Calculated properties

Formula  Space group  Case  Method  Remark  Result  measured
BaPdAgSb2  P4/nmm  -  r2SCAN+rVV10  -  states at Fermi level with spin-orbit coupling 0.42 per eV per atom  -
SnTiSiGeO7  No. 1  at the lattice parameters of SnHfSiGeO7  r²SCAN  -  lowest optical phonon at the zone centre (negative if imaginary) 78.72 cm⁻¹  -
CoB  Pnma  -  r²SCAN  -  bulk modulus 326 GPa  -
FrCdI2Cl  No. 123  -  HSE  -  density 5.354 g/cm³; mean distance to the nearest neighbour 3.074 Å; lattice constant a 6.045 Å; lattice constant c 5.303 Å; mean distance from Cl to its 2 nearest neighbours 2.652 Å; mean distance from I to its 2 nearest neighbours 3.022 Å  -
Ac2Fe2Si2C  No. 12  -  r²SCAN  -  states at the Fermi level 0.18 per eV per atom  -
BeO  No. 136  biaxially strained by +1% in the (110) plane  CAM-B3LYP  -  calculated band gap 12.4 eV  unstrained BeO (P63mc): band gap 10.6 eV
oxammite (C2H10N2O5)  -  at 8 GPa  HSE06+D3(BJ)  doubtful  hole mass (harmonic mean over directions) 2.955 m_e  -
C8H12CuN6O6  P-1  -  r2SCAN+rVV10  -  energy above hull 362 meV/atom; cohesive energy 4.50 eV/atom; density 1.85 g/cm³  -
Ga2Al2Bi3Sb  No. 5  -  r²SCAN  -  highest zone-centre vibration of the computed cell 298.5 cm⁻¹; energy of mixing from GaAlBi2 and GaAlSb2 in the I-42d structure 3.568 meV/atom  -
Mg4Al3  No. 191  -  r2SCAN+rVV10  -  shear modulus 24 GPa; Young's modulus 64 GPa  -
Al2AsSb  P3m1  -  GGA-PBEsol  -  lowest optical phonon at the zone centre (negative if imaginary) 52.98 cm⁻¹  -
Ba2BiTaO6  No. 12  -  HSE  -  calculated band gap 3.5 eV  Ba2BiTaO6 (R-3): band gap 3.2 eV (film, 40 nm, optical absorption)
Hg3UF6  No. 162  -  r2SCAN+rVV10  -  colour CIELAB (L*) 84; colour CIELAB (a*) 0.00; colour CIELAB (b*) 3; colour CIELAB (C*) 3  -
Ta4Mo3  No. 166  -  r²SCAN  -  formation energy -0.2 eV/atom  -
tetragonal ScVO4 (101) on tetragonal CuInSe2 (103)  -  -  r2SCAN+rVV10 with HSE06 band edges  -  valence offset (film less substrate) -2.97 eV; conduction offset (film less substrate) 0.425 eV  -
ordered CuI0.5Cl1.5  No. 6  -  r2SCAN+rVV10 shifted to the HSE06 gap  -  refractive index at long wavelengths 2.66; electronic permittivity 7.08; birefringence at long wavelengths 1.580; birefringence at 589 nm 3.669; onset of direct absorption at 1 per μm 1.46 eV  -
LiNbO3  No. 6  hafnium-on-niobium substitution, 1 in every 6 substituted  r²SCAN  -  lattice constant a 3.923 Å; lattice constant b 3.934 Å; lattice constant c 4.104 Å; mean distance from the doped site to its 5 nearest neighbours 2.038 Å; change in volume per atom 1.161 %  -
CaSb2F12  P-1  electrons  r2SCAN+SOC  -  Seebeck coefficient at 300 K (doping 1e+18 per cm³) -476 μV/K; Seebeck coefficient at 300 K (doping 1e+19 per cm³) -281 μV/K; Seebeck coefficient at 300 K (doping 1e+20 per cm³) -111 μV/K; Seebeck coefficient at 300 K (doping 1e+21 per cm³) -25 μV/K  -
Ca2SnS4  Cmmm  -  r2SCAN+rVV10  -  gap slope with pressure 12.9 meV/GPa; calculated gap slope with log volume -0.61 eV; calculated least direct gap slope with log volume -0.61 eV; hydrostatic bulk modulus 47.2 GPa  -
ZrCr2  No. 63  -  r²SCAN  -  formation energy 0.1 eV/atom  -
KNa2UBr6  No. 146  -  r2SCAN+U  -  electron density of states mass 12 m_e; effective density of conduction states at 300 K 9.9e+20 per cm³; distance to the next conduction band of its spin 0.01 eV; distance to the conduction bottom of the other spin 0.22 eV; hole density of states mass 33 m_e; effective density of valence states at 300 K 4.7e+21 per cm³  -
Cd4OF6  No. 137  at T = 300 K  r²SCAN  -  lattice thermal conductivity 3.2 W/(m K); isotopically pure lattice thermal conductivity 3.2 W/(m K); lattice thermal conductivity in 100 nm grains 2.4 W/(m K); lattice thermal diffusivity 1.2 mm²/s; isochoric heat capacity 2.65 MJ/(m³ K); heat capacity weighted anharmonic linewidth percent of frequency 5.6  -
Rb2Ce2Se5  No. 64  -  r2SCAN+rVV10  -  energy above hull 50 meV/atom; cohesive energy 4.41 eV/atom; density 5.28 g/cm³  -
Pd2Au7  P-31m  -  HSE  -  bulk modulus 153 GPa  -